| Formula | Symmetry | System | Method | Result | measured |
|---|---|---|---|---|---|
| Pd3AgZn | C2/m, monoclinic | - | r2SCAN | energy above the convex hull 16 meV/atom; cohesive energy of the solid 3.63 eV atom⁻¹; Fermi-level density of states 0.32 per eV per atom; unenhanced Sommerfeld coefficient γ 3.80 mJ/(mol K²); ρ 10.9 g/cc | - |
| CsTcBr6 | R-3m | on the lattice of CsTcCl6 | PBEsol+DMFT | electronic specific heat coefficient Cel/T 43.256 mJ/(mol K²) | - |
| Ca3MnN3 | P6_3/m, hexagonal | - | r2SCAN, harmonic | upper-to-lower edge frequency ratio of the lowest phonon band gap (r2SCAN, 1 if no gap) 1.04; zero-point energy (r2SCAN) 58.6 meV/atom; lattice vibrational entropy (r2SCAN, T = 298 K) 147.7 J/(mol K) | - |
| Nb2V4Zn3N3 | C2/c, monoclinic | - | r2SCAN | energy above the convex hull 49 meV/atom; cohesive energy of the solid 4.99 eV atom⁻¹; Fermi-level density of states 0.49 per eV per atom; unenhanced Sommerfeld coefficient γ 13.8 mJ/(mol K²); ρ 7.31 g/cc | - |
| monoclinic UFeGe | P21/m | - | r2SCAN | energy above the convex hull 0.0 meV/atom; cohesive energy of the solid 4.98 eV atom⁻¹; Fermi-level density of states 0.57 per eV per atom; unenhanced Sommerfeld coefficient γ 4.05 mJ/(mol K²); ρ 11.28 g/cc; formation energy per atom including spin-orbit coupling -0.322 eV atom⁻¹ | Sommerfeld coefficient 12 mJ/(mol K²) (roughly, from 2 to 7 K, from the heat capacity, on a pressed powder) |
| Sc2SiC | C2/c, monoclinic | - | r2SCAN | energy above the convex hull 86 meV/atom; cohesive energy of the solid 5.74 eV atom⁻¹; Fermi-level density of states 0.11 per eV per atom; unenhanced Sommerfeld coefficient γ 1.04 mJ/(mol K²); ρ 3.24 g/cc | - |
| Gd2WO6 | P2/c | - | r2SCAN | S_vib(50 K) 14.4 J/(mol K); S_vib(100 K) 50.4 J/(mol K); S_vib(200 K) 124.2 J/(mol K); S_vib(298 K) 187.2 J/(mol K); S_vib(600 K) 322.2 J/(mol K); S_vib(1000 K) 432.0 J/(mol K) | - |
| Au3GeBi2 | Imm2, orthorhombic | - | r2SCAN | energy above the convex hull 87 meV/atom; cohesive energy of the solid 3.04 eV atom⁻¹; Fermi-level density of states 0.38 per eV per atom; unenhanced Sommerfeld coefficient γ 5.34 mJ/(mol K²); ρ 13.21 g/cc; formation energy per atom including spin-orbit coupling 0.117 eV atom⁻¹ | - |
| YCoAl4 | Pmma, orthorhombic | - | r2SCAN | energy above the convex hull 5 meV/atom; cohesive energy of the solid 4.38 eV atom⁻¹; Fermi-level density of states 0.29 per eV per atom; unenhanced Sommerfeld coefficient γ 4.14 mJ/(mol K²); ρ 4.20 g/cc | - |
| Ag6SnBi | Pmm2, orthorhombic | - | r2SCAN | energy above the convex hull 50 meV/atom; cohesive energy of the solid 2.80 eV atom⁻¹; Fermi-level density of states 0.25 per eV per atom; unenhanced Sommerfeld coefficient γ 4.72 mJ/(mol K²); ρ 10.27 g/cc; formation energy per atom including spin-orbit coupling 0.061 eV atom⁻¹ | - |
| Zr2N2Se | P6_3/mmc, hexagonal | - | r2SCAN | CV at 50 K 15.5 J/(mol K); CV at 100 K 46.5 J/(mol K); CV at 200 K 81.5 J/(mol K); CV at 298 K 99.5 J/(mol K); CV at 600 K 117.0 J/(mol K); CV at 1000 K 122.0 J/(mol K) | - |
| Na3VO3S | R3c, rhombohedral | - | r2SCAN | CV at 50 K 36.8 J/(mol K); CV at 100 K 91.2 J/(mol K); CV at 200 K 142.4 J/(mol K); CV at 298 K 164.0 J/(mol K); CV at 600 K 187.2 J/(mol K); CV at 1000 K 195.2 J/(mol K) | - |